Computed values

Compound  Symmetry  Method  Remark  Result  experiment
tetragonal perovskite SrMoO₃  -  PBEsol+DMFT  -  Sommerfeld constant 6.125 mJ/(mol K²)  SrMoO3 (Imma): Sommerfeld coefficient = 7.9 mJ/(mol K²) (roughly, from the heat capacity, on single crystals)
CeAu₃Al₇ intermetallic  R3̄c, No. 167  r2SCAN meta-GGA  -  distance to the convex hull 20 meV/atom; atomization energy per atom 4.13 eV atom⁻¹; N(E_F) 0.27 per eV per atom; Sommerfeld parameter γ from the bare DOS at E_F 6.9 mJ/(mol K²); volumetric mass density 7.59 g/cm^3; DFT+SOC formation energy -0.584 eV atom⁻¹  -
ordered Hf₀.₅Zr₀.₅NbGe  I4mm, No. 107  PBEsol+DMFT  -  Sommerfeld constant 3.627 mJ/(mol K²)  -
(Ta₂O₅)₀.₃₄₂(HfO₂)₀.₆₅₈ glass  -  r2SCAN+rVV10  a learned potential made the glass  phonon entropy at 300 K 2.44 k_B per atom; energy of zero-point motion 70.3 meV/atom  -